Computed values

KNi2PBr (space group I4mm), pressure: 2 GPa by LAK → density of states within about 0.2 eV of the Fermi level 0.591 states/eV per atom
RbNaNb2O6 (space group Amm2) by r2SCAN → volume 13.2 Å³/atom
ZrMo2O8 (zirconium(IV) molybdate) (space group P-3m1), ultrathin sheet, 1-layer by r2SCAN+D3(BJ) → cleavage energy 0.47 J/m2
LaThBeSi3 (space group C222_1) by r2SCAN → plasma energy in r2SCAN 3.55 eV, resistivity at 300 K of a square wire 8 nm wide in r2SCAN 45.8 μΩ cm, phonon-limited resistivity at 77 K by Ziman's formula in r2SCAN 3.41 μΩ cm, rise of the phonon-limited resistivity with temperature at 300 K 0.40 % per K, Drude lifetime of the electrons at 300 K in r2SCAN 12.5 fs, ratio of the highest to the lowest resistivity by direction in r2SCAN 1.58
Sc2InN3 (space group P-3m1) by optB88-vdW → volume 12.1 Å³/atom
Li2MgMnN2 (space group P4/nmm) by r2SCAN → density 3.18 g/cm³, energy above competing phases 83 meV/atom, cohesive energy 3.55 eV/atom
Li7TaO4F4 (space group I4/mmm) by r2SCAN → electronic permittivity by r2SCAN 3.00
RbGeS2 (space group C2/m) by HSE06 → calculated least direct gap 2.97 eV
BaAtI (space group P4/nmm) by G₀W₀@r2SCAN (with r2SCAN's spin-orbit coupling added) → calculated least direct gap by G0W0 with spin-orbit coupling 3.99 eV, calculated excess of the least direct gap over the band gap by G0W0 with spin-orbit coupling 0.00 eV
LiInSe2 (lithium selenoindate) (space group R-3m) by r2SCAN+rVV10 → energy of formation -0.99 eV/atom
Sc2TeO6 (space group P-31m) by r2SCAN → energy of formation -2.56 eV/atom
AlOCl (aluminum chloride oxide) (space group I4/m) by HSE06 → calculated least direct gap 5.96 eV
ScBiAl2O6 (space group I-42m), pressure: 10 GPa by LDA → volume 9.4 Å³/atom
CsCuHfS3 (space group Cmcm) by r2SCAN → volume 23.8 Å³/atom
CsNaSb2S4 (space group P2/c) by r2SCAN+rVV10 → energy above competing phases 29 meV/atom
CaBe2Sb2 (space group P-3m1) by GW (G₀W₀@PBE) → calculated smallest direct gap 1.923 eV
Pb2P2S7 (space group C2), (001) surface, film 7.3 angstroms in thickness by PBEsol → surface ionization energy 5.86 eV
CsCl-type SrCd by PBE → bulk modulus 25 GPa
In3GaTe4 (space group I422), +2% isotropic strain within the (001) plane by MACE-MPA-0 (machine-learned potential) → energy relative to the unstrained cell 3.170 meV/atom, mean in-plane stress, positive in tension 0.764 GPa
SrAl2TiO6 (space group Cmcm) by r2SCAN → density 3.78 g/cm³, energy above competing phases 101 meV/atom, cohesive energy 6.35 eV/atom
InGaZnO4 (indium gallium zinc oxide) (space group R3m), (11-20) surface, film 5.0 angstroms in thickness by vdW-DF (remark: doubtful: it includes the strain energy of another functional's geometry) → surface energy 1.19 J/m2
Li2Pd2Bi (space group R-3m) by r2SCAN, from the optical spectrum → plasma energy of the free electrons 5.43 eV
CrSbS8 (space group P1) by PBE → energy of formation -0.24 eV/atom
PrP (space group Fm-3m) by PBEsol → density 5.63 g/cm³, states at Fermi level 0.12 per eV per atom; vs experiment: density 5.636 g/cm³ (X-ray)
CoGa2 (space group P4/mmm) by r2SCAN → density 7.52 g/cm³, cohesive energy 3.67 eV/atom, states at Fermi level 0.517 per eV per atom
fluorite-type lutetium dihydride (space group Fm-3m) by PBEsol → phonon-limited resistivity at 300 K 11.8 μΩ cm; vs experiment: resistivity 9.3 μΩ cm (cubic fluorite, 295 K, four-probe resistivity)
CsPaSe3 (space group Pm-3m) by PBEsol, Reuss's bound at 300 K → Reuss bulk modulus at 300 K by PBEsol 56.3 GPa
L12 yttrium trialuminide (space group Pm-3m) by PBE (remark: doubtful) → density of states within about 0.2 eV of the Fermi level 0.327 states/eV per atom
BaLaPd2P2 (space group P21) by r2SCAN → energy of formation -1.20 eV/atom
MgPd2Sn2 (space group P3m1) by r2SCAN → calculated band gap 0.00 eV
Sr4MgZnN4 (space group Cmmm), (100) surface, film 8.1 angstroms in thickness by r2SCAN → mean distance to the nearest neighbour 2.164 Å, distance between the film's outermost nuclei 5.941 Å, shortest distance between two atoms 1.843 Å
PtCu3 (space group Pm-3m), +2.4% uniaxial strain along [001] by PET-OMat-S (machine-learned potential) → lowest optical phonon at the zone centre (negative if imaginary) 127.8 cm⁻¹